PBEsol run on Cu3Ga [I4/mmm] finished: total magnetic moment per atom = 0.00 μB/atom
r2SCAN on a learned potential's paths run on YbPd2Al3 [P6/mmm], Al migration by the interstitial mechanism, path: the easiest that leads in all three directions finished: E_m (3D) = 1.13 eV
r2SCAN+rVV10 run on Si0.92Sr0.08O1.92 glass (remark: a learned potential made the glass) finished: mean Born effective charge of oxygen = -1.63 e, mean Born effective charge of silicon = 3.19 e, mean Born effective charge of strontium = 2.36 e
SevenNet-0 (machine-learned potential) run on Mg4HgO5 [I4/m] finished: average volume per atom = 10.9 Å³/atom
r2SCAN run on MnAg2 [Immm] (remark: the magnetic order is undecided) finished: maximum magnetic moment on an individual atom = 4.20 Bohr magnetons, saturation magnetic polarisation J_s = 0.99 T, Fermi-level spin polarization magnitude = 22 %, energy change from FM to the most stable non-FM ordering = 1 meV per magnetic atom
r2SCAN + SOC run on BaPtTeO6 [P312], mobile holes (h⁺) (remark: The holes are so heavy that they may hop rather than move in bands, which the calculation assumes) finished: peak thermoelectric power factor per relaxation time at 300 K = 8.2 ×10¹⁰ W/(m K² s), peak thermoelectric power factor per relaxation time at 600 K = 11 ×10¹⁰ W/(m K² s), peak thermoelectric power factor per relaxation time at 900 K = 10 ×10¹⁰ W/(m K² s)
r2SCAN+rVV10 run on rhombohedral Cu9S5 finished: average volume per atom = 14.5 Å³/atom [observed: volume 15.33 Å³/atom (diffraction)]
WC run on Cu2InAlS2Se2 [P1], Ti substituting for In, 1 in 4 (remark: doubtful: it includes the strain energy of another functional's geometry) finished: ΔE_sub = -0.79 eV